YMn6Al6 (Imm2) by r²SCAN => elastic modulus c$_{11}$ 241 GPa, elastic modulus c$_{12}$ 20.4 GPa, elastic modulus c$_{13}$ 29.2 GPa, elastic modulus c$_{22}$ 210 GPa, elastic modulus c$_{23}$ 38.8 GPa, elastic modulus c$_{33}$ 168 GPa
Cs$_7$Fe$_4$S$_8$ (Cc, no. 9) by r2SCAN+rVV10 => E_above_hull 4 meV per atom, cohesive energy per atom 3.77 eV/atom, theoretical density 3.97 g/cm^3
CoBrCl (I2$_1$2$_1$2$_1$, no. 24) by r2SCAN+U => modulus of elasticity in shear 6 GPa, E-modulus 14 GPa
RhVO$_4$ (rhodium vanadate) (P2$_1$, no. 4), spin-restricted by r2SCAN+U => theoretical density 6.07 g/cm^3
ordered AuIn$_{0.5}$Ga$_{0.5}$ (P2$_1$/m, no. 11) by r²SCAN => bulk modulus B$_0$ 90 GPa
PbO (Fmm2) by r2SCAN + spin-orbit coupling => r2SCAN E$_g$ w/ SOC 2.04 eV; vs measured: PbO (tetragonal alpha-PbO, P4/nmm): band gap = 1.9 eV (optical measurement)
SnO2 (P42/mnm), Br migration by the interstitial mechanism, rutile, charge -1 by r²SCAN (remark: In r2SCAN a form with the displaced host atom further from the guest, or the host further rearranged, lies up to 0.5 eV below the lowest compact form) => migration energy barrier along the [0 0 1] direction 0.11 eV, upper-bound migration barrier for 3D percolation 0.48 eV
dhcp aluminum (P6$_3$/mmc, no. 194), (0001) biaxial strain, ε = +1.5% by r²SCAN => minimum optical phonon frequency ω$_{min}$ at the Γ point (imaginary modes negative) 98.20 cm^-1
Cs$_3$Au$_2$Br (P4/mmm, no. 123) by r²SCAN => unit-cell parameter a 4.294 Å, c 12.94 Å, theoretical density 6.074 g/cm^3, mean nearest-neighbour (NN) spacing 3.712 Å
HfTi$_2$Ni$_9$ (P4/mmm, no. 123) by r²SCAN => bare intraband plasma frequency ħω_p 2.18 eV, smallest eigenvalue of the unscreened plasma frequency tensor 1.60 eV, first (lowest) plasmon energy 15.31 eV, fraction of incident sunlight absorbed by an opaque specimen 38 %, daylight transmittance of a 10 nm film 9 %, spectral width of the hyperbolic regime 0.00 eV
LiCaAs (P4/nmm) by GGA-PBEsol (remark: doubtful) => hole effective mass m$_h$* harmonically averaged over directions 2.346 mₑ
YCd2SbO6 (R3), Sn substituting for Sb, 1 in 4 by GGA-PBEsol => ΔE$_{sub}$ 1.51 eV